Simulation summary

crystal & space group & system & functional & result & experimental value \\
\hline
monoclinic In$_3$AlAg$_4$Te$_8$ & C2 & - & PET-OMat-S (machine-learned potential) & Hill shear modulus 13.48 GPa; E$_{Hill}$ 36.05 GPa; Γ-point frequency of the computational cell's topmost phonon branch 282.6 cm⁻¹; ΔH$_{mix}$ relative to AgInTe$_2$ (I$\bar{4}$2d) and AgAlTe$_2$ (I$\bar{4}$2d) 2.149 meV per atom; ν$_H$ 0.337; longitudinal sound speed in the polycrystalline material 3.146 km/s & - \\
rock-salt KCl & Fm$\bar{3}$m & - & DFT-PBEsol & Hill shear modulus 9.98 GPa; E$_{Hill}$ 25.40 GPa; elastic stiffness coefficient c$_{11}$ 43.60 GPa; elastic stiffness coefficient c$_{12}$ 6.12 GPa; elastic stiffness coefficient c$_{44}$ 6.36 GPa & shear modulus 9.4 GPa (sylvite, 298 K, isotropic average), Young's modulus 25 GPa (cubic, 293 K, polycrystalline average calculated from single-crystal elastic data), C11 40.3 GPa (at room temperature, on a single crystal), C12 7 GPa (single crystal, ultrasonic), C44 6.28 GPa (single crystal) \\
rock-salt KF & - & at 10 GPa & PET-OMAD-S (machine-learned potential) & Hill shear modulus 23.65 GPa; E$_{Hill}$ 64.30 GPa; elastic stiffness coefficient c$_{11}$ 173.0 GPa; elastic stiffness coefficient c$_{12}$ 28.03 GPa; elastic stiffness coefficient c$_{44}$ 8.52 GPa; ν$_H$ 0.360 & KF (Fm-3m) at ambient pressure: shear modulus 16.4 GPa (single crystal, Voigt-Reuss-Hill average of single-crystal constants), Young's modulus 41 GPa, C11 65.6 GPa (single crystal, 300 K), C12 14.6 GPa (single crystal, 300 K), C44 12.5 GPa (single crystal, 300 K), Poisson's ratio 0.28 \\
GaAl2NP2 & P3m1 & - & PET-OMat-S+D3(BJ) (machine-learned potential) & Hill shear modulus 51.17 GPa; E$_{Hill}$ 131.3 GPa; elastic stiffness coefficient c$_{11}$ 169.5 GPa; elastic stiffness coefficient c$_{12}$ 58.32 GPa; elastic stiffness coefficient c$_{13}$ 57.40 GPa; elastic stiffness coefficient c$_{33}$ 229.3 GPa & - \\
InGa3Te4 & P3m1 & - & PET-MAD-S 1.6+D3(BJ) (machine-learned potential) & Hill shear modulus 15.83 GPa; E$_{Hill}$ 38.85 GPa; elastic stiffness coefficient c$_{11}$ 69.51 GPa; elastic stiffness coefficient c$_{12}$ 19.70 GPa; elastic stiffness coefficient c$_{13}$ 9.28 GPa; elastic stiffness coefficient c$_{33}$ 26.13 GPa & - \\
tetragonal B$_2$NAs & P$\bar{4}$m2 & - & DFT-PBEsol & Hill shear modulus 173.8 GPa; E$_{Hill}$ 406.9 GPa; elastic stiffness coefficient c$_{11}$ 438.0 GPa; elastic stiffness coefficient c$_{12}$ 54.94 GPa; elastic stiffness coefficient c$_{13}$ 106.6 GPa; elastic stiffness coefficient c$_{33}$ 445.4 GPa & - \\
trigonal Sn$_2$PtPd & P$\bar{3}$m1 & - & PET-OMat-S (machine-learned potential) & Hill shear modulus 32.85 GPa; E$_{Hill}$ 89.48 GPa; elastic stiffness coefficient c$_{11}$ 132.3 GPa; elastic stiffness coefficient c$_{12}$ 98.28 GPa; elastic stiffness coefficient c$_{13}$ 79.39 GPa; elastic stiffness coefficient c$_{33}$ 202.7 GPa & - \\
NaCl-type HfC & - & at 8 GPa & PET-OMAD-S (machine-learned potential) & Hill shear modulus 173.3 GPa; E$_{Hill}$ 427.3 GPa; elastic stiffness coefficient c$_{11}$ 595.0 GPa; elastic stiffness coefficient c$_{12}$ 101.7 GPa; elastic stiffness coefficient c$_{44}$ 136.5 GPa; ν$_H$ 0.232 & HfC (B1 NaCl, Fm-3m) at ambient pressure: C12 114 GPa (298 K); HfC (Fm-3m) at ambient pressure: shear modulus 193 GPa (300 K), Young's modulus 400 GPa (293 K), C11 500 GPa, C44 180 GPa, Poisson's ratio 0.17 (298 K, approximate value) \\
tetragonal Cu$_2$TlSe$_2$ & I4/mmm & - & PET-OMAD-S (machine-learned potential) & Hill shear modulus 17.41 GPa; E$_{Hill}$ 46.18 GPa; elastic stiffness coefficient c$_{11}$ 77.14 GPa; elastic stiffness coefficient c$_{12}$ 33.45 GPa; elastic stiffness coefficient c$_{13}$ 31.41 GPa; elastic stiffness coefficient c$_{33}$ 56.69 GPa & - \\
tetragonal ordered Sn$_{0.25}$Si$_{0.75}$ & P$\bar{4}$m2 & - & DFT-PBEsol & Hill shear modulus 45.97 GPa; E$_{Hill}$ 114.7 GPa; elastic stiffness coefficient c$_{11}$ 143.3 GPa; elastic stiffness coefficient c$_{12}$ 30.44 GPa; elastic stiffness coefficient c$_{13}$ 52.76 GPa; elastic stiffness coefficient c$_{33}$ 122.0 GPa & - \\
cubic TiSiO$_4$ & F$\bar{4}$3m & - & rigid-ion Morse (force field) & Hill shear modulus 34.39 GPa; E$_{Hill}$ 93.32 GPa; ν$_H$ 0.357; longitudinal sound speed in the polycrystalline material 8.935 km/s; transverse elastic wave velocity in the polycrystal 4.216 km/s; Debye temperature (elastic) 520.2 K & - \\
monoclinic Hg$_2$As$_3$I & C2/c & - & DFT-PBE & Hill shear modulus 15.05 GPa; E$_{Hill}$ 39.13 GPa; ν$_H$ 0.300; longitudinal sound speed in the polycrystalline material 2.686 km/s; transverse elastic wave velocity in the polycrystal 1.435 km/s & - \\
delafossite CuInO2 & R-3m & - & DFT-PBEsol & Hill shear modulus 36.67 GPa; E$_{Hill}$ 100.8 GPa; elastic stiffness coefficient c$_{11}$ 177.6 GPa; elastic stiffness coefficient c$_{12}$ 77.67 GPa; elastic stiffness coefficient c$_{13}$ 109.0 GPa; elastic stiffness coefficient c$_{33}$ 337.1 GPa & - \\
rock-salt SrTe & - & - & DFT-PBEsol & Hill shear modulus 21.93 GPa; E$_{Hill}$ 54.63 GPa; elastic stiffness coefficient c$_{11}$ 86.66 GPa; elastic stiffness coefficient c$_{12}$ 10.35 GPa; elastic stiffness coefficient c$_{44}$ 14.87 GPa; ν$_H$ 0.246 & - \\
rock-salt RbBr & - & - & DFT-PBEsol & Hill shear modulus 6.95 GPa; E$_{Hill}$ 17.88 GPa; elastic stiffness coefficient c$_{11}$ 33.48 GPa; elastic stiffness coefficient c$_{12}$ 4.16 GPa; elastic stiffness coefficient c$_{44}$ 4.00 GPa; ν$_H$ 0.286 & shear modulus 6.46 GPa (rock salt, single crystal, 300 K, Hill average of measured single-crystal constants, ultrasonic pulse), Young's modulus 16.71 GPa (NaCl structure, polycrystal, 298 K, Voigt-Reuss-Hill average of single-crystal constants, from single-crystal elastic constants), C11 31.07 GPa (300 K), C12 4.8 GPa (single crystal), C44 3.88 GPa (single crystal, 300 K), Poisson's ratio 0.297 (rock salt, single crystal, 300 K, Hill average of measured single-crystal constants, ultrasonic pulse) \\
rhombohedral ordered GaAs$_{0.2}$Sb$_{0.8}$ & R3m & - & PET-OMAD-S (machine-learned potential) & Hill shear modulus 27.70 GPa; E$_{Hill}$ 70.34 GPa; elastic stiffness coefficient c$_{11}$ 92.69 GPa; elastic stiffness coefficient c$_{12}$ 32.23 GPa; elastic stiffness coefficient c$_{13}$ 26.79 GPa; elastic stiffness coefficient c$_{33}$ 101.7 GPa & - \\
CdZn3Se4 & P-43m & - & r²SCAN+D3(BJ) & Hill shear modulus 24.67 GPa; E$_{Hill}$ 65.56 GPa; elastic stiffness coefficient c$_{11}$ 84.05 GPa; elastic stiffness coefficient c$_{12}$ 53.82 GPa; elastic stiffness coefficient c$_{44}$ 34.24 GPa & - \\
hexagonal Co$_6$LuYB$_4$ & P6/mmm & - & PET-OMAD-S (machine-learned potential) & Hill shear modulus 112.9 GPa; E$_{Hill}$ 287.5 GPa; elastic stiffness coefficient c$_{11}$ 366.2 GPa; elastic stiffness coefficient c$_{12}$ 106.7 GPa; elastic stiffness coefficient c$_{13}$ 161.3 GPa; elastic stiffness coefficient c$_{33}$ 310.0 GPa & - \\
cubic Sn$_4$Ni$_4$Zr$_3$Hf & P$\bar{4}$3m & - & PET-OMAD-S (machine-learned potential) & Hill shear modulus 70.12 GPa; E$_{Hill}$ 177.4 GPa; Γ-point frequency of the computational cell's topmost phonon branch 234.5 cm⁻¹; ΔH$_{mix}$ relative to HfNiSn (F$\bar{4}$3m) and ZrNiSn (F$\bar{4}$3m) -0.389 meV per atom; ν$_H$ 0.265; longitudinal sound speed in the polycrystalline material 5.034 km/s & - \\
cubic Li$_3$Sb & Fm$\bar{3}$m & - & PET-OMAD-S (machine-learned potential) & Hill shear modulus 22.62 GPa; E$_{Hill}$ 55.14 GPa; elastic stiffness coefficient c$_{11}$ 43.27 GPa; elastic stiffness coefficient c$_{12}$ 27.42 GPa; elastic stiffness coefficient c$_{44}$ 44.10 GPa; ν$_H$ 0.219 & - \\
cubic ordered Mg$_{0.75}$Zn$_{0.25}$S & P$\bar{4}$3m & - & PET-OMAD-S (machine-learned potential) & Hill shear modulus 19.65 GPa; E$_{Hill}$ 53.17 GPa; Γ-point frequency of the computational cell's topmost phonon branch 337.6 cm⁻¹; ΔH$_{mix}$ relative to ZnS (F$\bar{4}$3m) and MgS (F$\bar{4}$3m) 10.22 meV per atom; ν$_H$ 0.353; longitudinal sound speed in the polycrystalline material 5.824 km/s & - \\
CsLaS2 & R-3m & - & DFT-PBEsol & Hill shear modulus 21.89 GPa; E$_{Hill}$ 55.66 GPa; elastic stiffness coefficient c$_{11}$ 74.30 GPa; elastic stiffness coefficient c$_{12}$ 24.04 GPa; elastic stiffness coefficient c$_{13}$ 25.04 GPa; elastic stiffness coefficient c$_{33}$ 68.32 GPa & - \\
NaSnN & P63mc & - & DFT-PBEsol & Hill shear modulus 34.23 GPa; E$_{Hill}$ 85.78 GPa; elastic stiffness coefficient c$_{11}$ 161.7 GPa; elastic stiffness coefficient c$_{12}$ 39.67 GPa; elastic stiffness coefficient c$_{13}$ 14.64 GPa & - \\
trigonal TlMg$_2$Y$_3$ & P$\bar{3}$m1 & - & PET-OMAD-S (machine-learned potential) & Hill shear modulus 20.22 GPa; E$_{Hill}$ 52.98 GPa; Γ-point frequency of the computational cell's topmost phonon branch 221.8 cm⁻¹; ΔH$_{mix}$ relative to YTl (Pm$\bar{3}$m) and YMg (Pm$\bar{3}$m) -25.66 meV per atom; ν$_H$ 0.310; longitudinal sound speed in the polycrystalline material 3.658 km/s & - \\